At the r²SCAN level, SrAu4S3 (P4/nmm, #129) shows a mass per unit volume of 8.03 g/cm3, an E_compound − E_competing phases of 193 meV atom⁻¹ and an energy of cohesion of 3.55 eV atom⁻¹.
According to r²SCAN+U, CoPt2O6 (P-31m, #162) (calculated at 300 K) has a frequency at which the normalised accumulated lattice thermal conductivity reaches 50% of 90 cm⁻¹ and a frequency at which the normalised accumulated lattice thermal conductivity reaches 90% of 181 cm⁻¹.
At the r²SCAN+rVV10 level, Nd5Sb3 (P63/mcm) shows a number of interstitial electrons per formula unit of 0.07.
At the HSE06 level, the Y 3d5/2 core level of Sr3YRhO6 (R-3c) shows a core-electron binding energy (CEBE) measured from the VB top of 153.76 eV.
At the r²SCAN+rVV10 level, a neutral H vacancy defect (site 3 of 4) in H4MnPO5F (P-1, #2) (24-atom supercell) shows an average outward displacement of the defect's nearest neighbors of 0.185 angstrom and a displacement d_max of the most displaced host atom of 0.364 angstrom.
According to r²SCAN, B2 EuCd has a 5d-projected local density of states at the Fermi level per eV per europium atom of 0.63, a 4f-projected local density of states at the Fermi level per eV per europium atom of 0.46 and a 4d-projected local density of states at the Fermi level per eV per cadmium atom of 0.007.
At the HSE06 level, Fe3PbSn2 (P6/mmm, #191) (remark: not the ground state; doubtful) shows a frequency of the lowest Γ-point optical mode (negative values denote imaginary frequencies) of 49.84 cm⁻¹.
According to HSE06, KNaTeF6 (P312, #149) has a calculated E_gap of 5.2 eV.
According to r²SCAN+rVV10, Pt2NiCo3 (C2/m, #12) has a volume per atom of 12 Å^3/atom.
At the r²SCAN level, Sr2GaNbO6 (I4/m, #87) shows an electronic contribution to the dielectric constant of 4.40, an ε_ionic of 25.4, a refractive index (RI) of 2.10, a refractive index anisotropy (Δn) of 0.008, a reflectivity below the band gap of 0.125 and an electronic polarizability volume of 15.5 Å³ per formula unit.
According to r²SCAN with HSE06 band edges, antisite Be on the Si sublattice in chalcopyrite BeSiAs2 (remark: further charges may be stable) has a (0/−) CTL above the VBM of 0.23 eV, a (0/−) CTL below the CBM of 1.43 eV, a (−/2−) CTL above the VBM of 0.52 eV and a (−/2−) CTL below the CBM of 1.14 eV.
According to SCAN+rVV10, TiRhAs (F-43m, #216) (ε_[111] = +1%, uniaxial) has a volume per atom of 16 Å^3/atom. As measured, unstrained TiRhAs (Pnma) has a volume of 14.88 Å³/atom (diffraction).
At the r²SCAN level, CaPtGeO6 (P-31c, #163) shows a centroid of the Ca-projected phonon DOS of 198 cm⁻¹, a centroid of the Pt-projected phonon DOS of 202 cm⁻¹, a centroid of the Ge-projected phonon DOS of 243 cm⁻¹ and a centroid of the O-projected phonon DOS of 457 cm⁻¹.
According to r²SCAN, Ga2Al2N3As (P3m1, #156) (under 5 GPa) (remark: without LO-TO splitting) has a highest phonon wavenumber at q = 0 (without LO–TO splitting) of 721 cm⁻¹.
According to r²SCAN+rVV10 with HSE06 band edges, antisite Bi on the S sublattice in BiScS3 (P21/m, #11) (Wyckoff position 2e at (0.73, 0.25, 0.97)) (remark: further charges may be stable) has a full width at half maximum of the emission band at 300 K for electron capture at charge 0 of 0.32 eV.
According to HSE06, antisite Se on the Zn sublattice in Zn4SeS3 (P-43m, #215) has an emission bandwidth at 300 K for hole capture by a center of charge -1 of 0.64 eV.
At the r²SCAN level, CaB2C6 (Amm2, #38) shows an incompressibility of 139 GPa.
According to r²SCAN+rVV10, C13H11NO4 (P-1, #2) has an electron DOS effective mass of 8.1 mₑ, a NC (300 K) of 5.7e+20 cm^-3, an energy difference between the first and second conduction bands of 0.05 eV, a hole effective mass mh* of 14 mₑ, a density of states effective mass of holes of 9.7 mₑ and an effective density of states in the valence band at 300 K of 7.6e+20 cm^-3.
At the r²SCAN+U level, AcMo3(BO3)4 (R32, #155) shows a principal EFG component Vzz at the Ac site of -12.1 ×10²¹ V/m², an EFG asymmetry (Ac) of 0.03, a principal EFG component Vzz at the Mo site of 1.96 ×10²¹ V/m², an EFG asymmetry (Mo) of 0.84, an absolute value of eQV_zz/h at the molybdenum nucleus of 1.04 MHz and a highest Mo NQR frequency of 0.284 MHz.
At the r²SCAN level, Sc2Fe3Al (P63/mmc, #194) shows a mass per unit volume of 5.15 g/cm3, an E_compound − E_competing phases of 10 meV atom⁻¹, an energy of cohesion of 4.53 eV atom⁻¹ and a DOS at the Fermi level of 0.67 per eV per atom.
According to r²SCAN + spin-orbit coupling, conduction electrons in CuAlSiSe4 (I-4, #82) has a peak thermoelectric power factor per relaxation time at 300 K for a thermopower magnitude of 100 μV/K or more of 9.7 ×10¹⁰ W/(m K² s).
At the HSE06 level, GePb2Si2C4Sn (P1, #1) (ε_[001] = -0.5%, uniaxial) shows a maximum distance from Sn to its first-shell neighbors of 2.262 angstrom and an average lateral strain of 0.107 %.
At the r²SCAN level, IrZn4 (I4/m) shows a 5d-projected local density of states at the Fermi level per eV per iridium atom of 0.54 and a 3d-projected local density of states at the Fermi level per eV per zinc atom of 0.008.
At the r²SCAN level, the Cr2Mn3Al(110) surface (P4/mmm, #123) (5.9 Å slab) (remark: doubtful) shows a WF of 4.7 eV.